Simulation summary

* RbMnP2Se7 [P1]: r2SCAN+rVV10 μ_0M_s 0.16 T, DOS spin polarization at E_F 100 %
* RbSiAsS4 [P21/m]: r2SCAN+rVV10 nearest-neighbour Si–S distance 2.04 Å, nearest-neighbour As–S distance 2.30 Å, nearest-neighbour Rb–S distance 3.29 Å
* Cr2O3 [R-3c]: HSEsol bulk modulus B_0 254 GPa [measured: bulk modulus = 231 GPa (powder, X-ray diffraction under hydrostatic compression)]
* K2NiH4 [I4/mmm], +0.75% shear strain between [001] and [100]: HSE06+BSE optical gap (lowest bright exciton) 1.716 eV
* La5AgAu4 [P4/mmm]: DFT-r2SCAN ΔH_f -0.72 eV atom⁻¹
* Sc6Fe2Au [Immm]: DFT-r2SCAN 44 component of the elastic stiffness tensor in Voigt notation 30.9 GPa, 55 component of the elastic stiffness tensor in Voigt notation 39.9 GPa, 66 component of the elastic stiffness tensor in Voigt notation 41.8 GPa
* Y2Zn7Ga [P-4m2]: DFT-r2SCAN principal EFG component V_zz at the Y site 3.77 ×10²¹ V/m², η of the EFG at Y 0.38, principal EFG component V_zz at the Ga site -3.56 ×10²¹ V/m², η of the EFG at Ga 0.00, magnitude of C_Q(Ga) 14.7 MHz, highest nuclear quadrupole resonance frequency of gallium 7.36 MHz
* Sn3GeS2Se6 [P3m1]: r2SCAN+D3(BJ) a-axis length 3.728 Å, unit-cell parameter c 24.49 Å